{"compound": "alpha′-Ag3In", "space_group": "Pm-3m", "measured": "Ag3In (alloy, P63/mmc): Young's modulus 82.3 GPa (303 K, nanoindentation)", "method": "PET-OMAD-S (machine-learned potential)", "shear modulus (VRH average) [GPa]": 21.01, "isotropic Young's modulus in the Voigt–Reuss–Hill (VRH) scheme [GPa]": 58.64, "stiffness matrix element C11 [GPa]": 108.6, "stiffness matrix element C12 [GPa]": 86.50, "stiffness matrix element C44 [GPa]": 32.20, "Poisson's ratio νH in the Hill approximation": 0.396}
{"compound": "HfMoN4Zr2", "space_group": "Cm", "method": "MACE-MPA-0 (machine-learned potential)", "shear modulus (VRH average) [GPa]": 113.4, "isotropic Young's modulus in the Voigt–Reuss–Hill (VRH) scheme [GPa]": 297.6, "Poisson's ratio νH in the Hill approximation": 0.312, "longitudinal sound velocity vl (polycrystalline) [km s⁻¹]": 6.806, "transverse sound velocity vt of the polycrystalline aggregate [km s⁻¹]": 3.557, "Debye temperature from elastic constants [K]": 519.2}
{"compound": "GeSSe", "space_group": "P3m1", "method": "LDA", "shear modulus (VRH average) [GPa]": 22.38, "isotropic Young's modulus in the Voigt–Reuss–Hill (VRH) scheme [GPa]": 57.22, "stiffness matrix element C11 [GPa]": 137.0, "stiffness matrix element C12 [GPa]": 49.07, "stiffness matrix element C13 [GPa]": 22.81, "stiffness matrix element C33 [GPa]": 32.18}
{"compound": "rock-salt BaS", "system": "-1.6% biaxial strain in the (110) plane", "method": "PBEsol", "shear modulus (VRH average) [GPa]": 27.25, "isotropic Young's modulus in the Voigt–Reuss–Hill (VRH) scheme [GPa]": 69.34, "strain energy per atom [meV/atom]": 5.015, "average of the two in-plane principal stresses (tension taken as positive) [GPa]": -1.480, "Poisson's ratio νH in the Hill approximation": 0.272}